DFT-r2SCAN gives tetragonal GeRu$_2$SiY (I4mm) an interband ε$_2$ averaged over 800–2500 nm of 22. DFT-PBEsol predicts that trigonal beryllium cadmium mercury selenide BeCdHgSe$_3$ (P3m1) ((0001) plane strained biaxially by +1%) (remark: doubtful: the gap is so narrow that the bands may be inverted) has a CBM effective mass of 0.04 m_0. SOGGA gives rhombohedral W-Nb-Mo compound WNb$_2$Mo$_4$ (R3m) a D(E) averaged from about 0.2 eV below to about 0.2 eV above E$_F$ of 0.848 states/eV per atom. DFT-r2SCAN predicts that tetragonal Mn-Ni-Al compound Mn$_3$NiAl$_4$ (P4/mmm) has a V$_{zz}$ at the Ni nucleus of 1.37 ×10²¹ V/m², an asymmetry parameter of the electric field gradient at Ni of 0.00, a magnitude of the Ni quadrupole coupling constant of 5.35 MHz and a maximum nickel nuclear quadrupole resonance (NQR) frequency of 2.68 MHz. DFT-r2SCAN gives tetragonal terbium nickel carbide Tb$_2$Ni$_5$C$_3$ (P4/mbm) a G of 76.2 GPa, a Young's modulus of elasticity of 199 GPa, a Poisson ratio of 0.31, a ρ of 8.45 g/cm3, a bulk modulus under hydrostatic loading of 168 GPa and a universal anisotropy index (5G_V/G$_R$ + K$_V$/K$_R$ − 6) of 0.62. r2SCAN+rVV10 and r2SCAN gives CdS (P63mc) a strongest IR peak position of 235 cm^-1, an intensity of the strongest IR band of 365 km/mol, a sum of infrared (IR) band intensities of 552 km/mol and a highest polar longitudinal optical phonon frequency of 300 cm^-1. Experiment gives CdS (phase not stated) a zone-centre LO phonon of 305 cm⁻¹ (single crystal, 80 K, A1 and E1 not separated, Raman scattering). DFT-r2SCAN predicts that cubic manganese mononitride (MnN) (F-43m) has a partial DOS of Mn 3d states at E$_F$ per eV and Mn atom of 0.86 and a partial DOS of N 2p states at E$_F$ per eV and N atom of 0.45. DFT-PBEsol predicts that rhombohedral ordered GeTe$_{0.75}$Se$_{0.25}$ (R3m) (remark: doubtful: the k-mesh, or the interpolation on it, may be too coarse) has an average linear CTE at room temperature of 15.29 ppm/°C. r2SCAN+rVV10 shifted to the HSE06 gap predicts that orthorhombic potassium cerium phosphide K$_3$CeP$_2$ (Ibam) has a refractive index along the a axis at 589 nm of 2.34, a n (E ∥ b, λ = 589 nm) of 2.35 and a c-axis refractive index at 589 nm of 2.71. DFT-r2SCAN gives a single arsenic impurity atom in CrSi2-type tantalum digermanide (remark: it replaces Ge) an enthalpy of solution at saturation of 0.68 eV and a change in volume on solute incorporation of 0.7 Å³ per solute atom. DFT-PBEsol gives monoclinic GeKO$_5$Ta (C2/c) a mean atomic volume of 14 Å^3/atom. In experiments on GeKO5Ta (Pna21), the volume is 15.31 Å³/atom (diffraction). r2SCAN+rVV10 gives AlSiP3 (Pnma) a mean atomic volume of 18 Å^3/atom. Experimentally, it has a volume of 17.61 Å³/atom (diffraction). DFT-PBEsol gives monoclinic thallium strontium lead selenide Tl$_2$SrPb$_2$Se$_4$ (C2/m) (cell parameters taken from Cs$_2$SrPb$_2$Se$_4$) a softest optical mode frequency at q = 0 (negative if unstable) of 18.00 cm^-1. DFT-r2SCAN gives monoclinic vanadium molybdenum silicide VMoSi$_4$ (C2/m) a G of 165 GPa, a Young's modulus of elasticity of 389 GPa, a Poisson ratio of 0.18, a ρ of 5.53 g/cm3, a bulk modulus under hydrostatic loading of 201 GPa and a universal anisotropy index (5G_V/G$_R$ + K$_V$/K$_R$ − 6) of 0.95. DFT-r2SCAN gives orthorhombic Ti-V-Ru compound TiV$_3$Ru$_4$ (Pmmm) a Curie temperature (Tc) of 324 K, a magnetic transition temperature (MFA) of 379 K, a Weiss constant θ of 378 K and a magnon bandwidth W of 517 meV. PET-OMat-S (machine-learned potential) predicts that rhombohedral calcium platinum aluminum germanide CaPtAl$_4$Ge$_2$ (R-3m) has an elastic tensor component C$_{44}$ of 34.86 GPa, a VRH Poisson's ratio of 0.287, a longitudinal wave speed c$_L$ in a polycrystal of 4.733 km s⁻¹, a polycrystalline transverse sound velocity of 2.587 km s⁻¹ and a θ$_D$ from elastic constants of 315.0 K. DFT-r2SCAN predicts that rhombohedral B$_2$CaO$_6$Pd (R-3) has a magnitude of the B quadrupole coupling constant of 2.67 MHz, a maximum boron nuclear quadrupole resonance (NQR) frequency of 1.34 MHz, a V$_{zz}$ at the O nucleus of 10.6 ×10²¹ V/m², an asymmetry parameter of the electric field gradient at O of 0.72, a magnitude of the O quadrupole coupling constant of 6.59 MHz and a maximum oxygen nuclear quadrupole resonance (NQR) frequency of 1.82 MHz. DFT-r2SCAN predicts that ZrTi2Pt3GeSi2 (Cm) has a theoretical band-gap energy of 1.2 eV. HSE06 + spin-orbit coupling gives orthorhombic NiSiTe (Pca2$_1$) a σ$_a$/τ (undoped, 300 K) of 53 ×10¹⁸ per Ω m s, a σ$_a$/τ (undoped, 600 K) of 57 ×10¹⁸ per Ω m s, a σ$_a$/τ (undoped, 900 K) of 62 ×10¹⁸ per Ω m s, an intrinsic electrical conductivity in the b direction divided by the relaxation time at room temperature of 40 ×10¹⁸ per Ω m s, an intrinsic electrical conductivity in the b direction divided by the relaxation time at 600 K of 44 ×10¹⁸ per Ω m s and an intrinsic electrical conductivity in the b direction divided by the relaxation time at 900 K of 50 ×10¹⁸ per Ω m s. DFT-r2SCAN predicts that monoclinic calcium magnesium platinum germanide Ca$_2$MgPt$_2$Ge$_3$ (Cm) has a N(E$_F$) including spin-orbit coupling of 0.34 per eV per atom. r2SCAN+rVV10 predicts that monoclinic potassium cadmium tin telluride K$_2$Cd$_2$SnTe$_4$ (C2/m) has a convex hull distance ΔE$_{hull}$ of 18 meV/atom, an atomisation energy per atom of 2.73 eV/atom, a ρ of 5.03 g/cm3 and a heat of formation with spin-orbit effects included of -0.725 eV/atom. optB88-vdW predicts that triclinic Pb$_3$Se$_2$Te$_4$Zn$_3$ (P1) has a formation energy per atom of -0.3 eV/atom. r2SCANh gives blue gold (AuIn$_2$) a shear modulus of a randomly oriented polycrystal of 22.2 GPa, a polycrystalline elastic modulus E of 60.3 GPa, a Poisson's ratio (polycrystalline average) of 0.356, an elastic tensor component C$_{11}$ of 94.4 GPa, an elastic tensor component C$_{12}$ of 57.4 GPa and an elastic tensor component C$_{13}$ of 57.4 GPa. r2SCAN+rVV10 predicts that monoclinic CuPSe$_4$ (C2/c) has a G of 7.2 GPa, a Young's modulus of elasticity of 18.9 GPa, a Poisson ratio of 0.32, a ρ of 4.21 g/cm3, a bulk modulus under hydrostatic loading of 12.2 GPa and a universal anisotropy index (5G_V/G$_R$ + K$_V$/K$_R$ − 6) of 14. DFT-r2SCAN gives tetragonal lanthanum copper silicide LaCu$_4$Si$_3$ (P4/mmm) a mean Bader charge on lanthanum atoms of 1.48 e, a mean Bader charge on copper atoms of -0.14 e and a mean Bader charge on silicon atoms of -0.30 e. HISS gives hexagonal Gd-Tl compound Gd$_2$Tl (P6$_3$/mmc) a D(E) averaged from about 0.2 eV below to about 0.2 eV above E$_F$ of 0.585 states/eV per atom, a spin polarisation near the Fermi level of 58.03 % and a highest spin magnetic moment among all atomic sites of 7.604 Bohr magnetons. r2SCAN+U predicts that VSbF5 (C2/c) has an electron effective mass in a direction tilted 5 degrees from the c axis of 1.8 m_0, a b-axis electron effective mass of 1.9 m_0 and an effective electron mass at 5° to the a* axis of 21 m_0. DFT-r2SCAN predicts that monoclinic Gd$_2$GeO$_5$ (P2$_1$/c) has a G of 48 GPa and a Young's modulus of elasticity of 126 GPa. r2SCAN+rVV10 gives the (001) facet of orthorhombic ruthenium osmium telluride RuOs$_2$Te$_6$ (Pbca) a surface energy γ of 1.2 J/m2. DFT-r2SCAN gives Ag7SeS2F2 (Imm2) a 400–700 nm absorption cross section per volume of a sphere in water in the small-particle limit of 7.4 μm²/μm³ and a 700–1350 nm absorption cross section per volume of a sphere in water in the small-particle limit of 8.9 μm²/μm³. DFT-PBEsol predicts that rhombohedral ordered Hg$_{0.75}$Zn$_{0.25}$S$_{0.25}$Te$_{0.75}$ (R3m) ((11-20) plane strained biaxially by +1.2%) has a softest optical mode frequency at q = 0 (negative if unstable) of 15.06 cm^-1. DFT-r2SCAN gives tetragonal ordered Ti$_2$Ga$_{0.5}$Al$_{0.5}$ (P4/mmm) an imaginary part of the dielectric constant due to interband transitions at 3 eV of 14 and an imaginary part of the dielectric constant due to interband transitions at 5 eV of 7.0.